According to r2SCAN, Y2PtGe (P2_1/m, no. 11) has an average volume per atom of 23 Å³/atom.

At the r2SCAN level, NiCo4VS8 (R3m, no. 160) shows an average volume per atom of 15 Å³/atom.

At the r2SCAN+rVV10 level, Sr3US7 (Imm2, no. 44) shows an average volume per atom of 25 Å³/atom.

At the r2SCAN level, Ba3CaSe4 (P4/mmm) shows an average volume per atom of 34 Å³/atom.

At the r2SCAN level, PtSbSe (P3m1, no. 156) shows an average volume per atom of 22 Å³/atom.

According to PET-OMat-S (machine-learned potential), RuCoNi2 (Imm2) (+0.75% uniaxial strain along [001]) has an average volume per atom of 12 Å³/atom.

According to PET-OMat-S (machine-learned potential), ordered Mg0.25Zn0.75O (Pm, no. 6) (-0.75% uniaxial deformation along [001]) has an average volume per atom of 12 Å³/atom.

At the rev-vdW-DF2 level, 1T-TiS2 shows an average volume per atom of 19 Å³/atom. Experimentally, it has a volume of 19.14 Å³/atom (diffraction).

According to r2SCAN+SOC, MoP (Cmcm, no. 63) has an average volume per atom of 14 Å³/atom. As measured, MoP (P-6m2) has a volume of 14.35 Å³/atom (diffraction).

At the r2SCAN level, Tl2PtIBr5 (I4mm, no. 107) shows an average volume per atom of 32 Å³/atom.

According to r2SCAN, AlIr2O6 (P321, no. 150) has an average volume per atom of 10 Å³/atom.

At the r2SCAN level, Ca2Cu3AgP4 (P-4m2, no. 115) shows an average volume per atom of 17 Å³/atom.